First-principles data

PbSe (Cmcm), two-dimensional crystal, 2 monolayers / rev-vdW-DF2 / cleaving energy 0.45 J/m2
ZnIrF$_7$ (Imma) / the learned potential PET-MAD, at its own relaxed structure and not DFT's / equilibrium volume predicted by a machine-learned interatomic potential 14.17 Å^3/atom / MLIP formation energy of the MLIP-relaxed structure -1.894 eV atom⁻¹ / energy above hull after MLIP-only relaxation 4 meV atom⁻¹
3C-Ag, -0.75% (001) biaxial strain / r2SCAN / ρ(300 K) 1.8 μΩ-cm; vs observed: unstrained Ag (Fm-3m): resistivity = 1.59 μΩ cm (DC)
Li$_2$MnF$_6$ (P4$_2$/mnm) / r²SCAN+U / formation energy from the elements -2.90 eV atom⁻¹
ordered BiSbSe$_{0.5}$Te$_{2.5}$ (C2/m), two-dimensional crystal, 1L / PET-MAD-S 1.6+D3(BJ) (machine-learned potential) / cleaving energy 0.35 J/m2
ordered Sn$_{0.25}$Ge$_{0.75}$S (Pm) / rev-vdW-DF2 / ρ$_{calc}$ 4.415 g/cc / mean distance to the closest neighbouring atom 2.482 angstrom / lattice constant a 4.307 angstrom / b lattice parameter 3.767 angstrom / c-axis lattice parameter 10.78 angstrom / lattice parameter β (conventional cell) 90.18 deg
LuCuCd$_2$Se$_4$ (R3m) / derived from HSE06 and from r²SCAN's bands fitted to HSE06's (with spin-orbit coupling) / calculated E$_g$ (with SOC) 1.50 eV
TlTe$_3$ (Cmcm) / r²SCAN+rVV10 / formation energy from the elements -0.06 eV atom⁻¹
Nb$_3$Co$_3$Sb$_4$ (I$\bar{4}$3d) / r²SCAN+rVV10 / cell volume per atom 17.1 Å^3/atom
hcp Re, 5 GPa / PET-MAD-S 1.6 (machine-learned potential) / cell volume per atom 14.4 Å^3/atom; vs observed: Re (P63/mmc) at ambient pressure: volume = 14.71 Å³/atom (diffraction)
KLaS$_2$ (R$\bar{3}$m) / r2SCAN / ε(0) 11.9
rock-salt ZrN (Fm-3m), (110) surface, 9.7 Å film / PBE / calculated E$_{gap}$ 0.00 eV; vs observed: bulk ZrN (Fm-3m): band gap = 0 eV (a metal, no gap)